Simulation summary

compound	symmetry	case	method	remark	heat of formation [eV atom⁻¹]	measured
ZnGexSi1−xP2 (x = 0.125)	I-42d	randomly mixed alloy	r²SCAN	-	-0.39	-
BiIn2Cd2SbSe2	Pm	1 + 1 superlattice	r²SCAN	-	-0.41	-
Sn2Si5C	Cmm2	-	r²SCAN	-	0.35	-
Ti2MnRh2CuGa2	P-4m2	-	HSE06	-	-0.56	-
Pd2MgCa2	Immm	-	SevenNet-0 (machine-learned potential)	-	-0.68	-
Sb2Te3	R-3c	-	WC	doubtful: it includes the strain energy of another functional's geometry	0.02	Sb2Te3 (R-3m): formation enthalpy = -58.9 kJ/mol (at 298 K, by electromotive force measurements)
Nb2GaAlO8	P-1	-	MACE-MPA-0 (machine-learned potential)	-	-2.66	-
YKSeTe	R3m	-	MS2	doubtful: it includes the strain energy of another functional's geometry	-1.69	-
kieserite-type CoSeO4·H2O	-	-	r2SCAN+U	-	-1.07	-
Pt2W2S3Se5	Pm	-	r2SCAN+rVV10	-	-0.48	-
InCsBr3	P-1	-	r2SCAN+rVV10	-	-1.40	-
YGe	Cmcm	-	r²SCAN	-	-0.92	-
Cu2Al2HTe4	C2	no spin	r2SCAN+rVV10	-	-0.23	-
Ir2Ni2V	C2/m	-	r²SCAN	-	-0.26	-
NpOBr4	I4/m	-	r2SCAN+rVV10	-	-1.53	-
In3RhMgBa	Pmma	-	r²SCAN	-	-0.54	-
chromium monotelluride	P6_3/mmc	-	r²SCAN	-	-0.36	-
CuPdRhTi	Pmmm	-	r²SCAN	-	-0.58	-
In2V3TiB2	P3m1	-	r²SCAN	-	-0.34	-
PbFBr	P4/nmm	-	PBEsol	-	-1.73	-
Al3PtHf2	Cmmm	-	PBEsol	-	-0.63	-
ordered Ta0.5Nb2.5Mo2	P4/mmm	-	r²SCAN	-	-0.11	-
Zr3C2S	P6_3/mmc	-	revTPSS	doubtful: it includes the strain energy of another functional's geometry	-1.38	-
Zn2NaCs3H8	P-3m1	-	r²SCAN	-	-0.31	-
Al24Sc7BiN32	Cmm2	-	r2SCANh	-	-1.47	-
Cu3Ni7	C2/m	-	r²SCAN	-	0.06	-
AlCoCuO4	P4_122	-	r2SCAN+U	-	-1.83	-
CuBGeS4	I-4	-	PBEsol	-	-0.41	-
Y7Ni2S2	Imm2	-	r²SCAN	-	-0.92	-
CuLa3GeSe7	P6_3	-	PBE0	-	-1.64	-
AgBC4P4	P-43m	-	LDA	doubtful: it includes the strain energy of another functional's geometry	1.20	-
Ag2MgGeS4	I-4	-	r2SCAN+rVV10	-	-0.64	-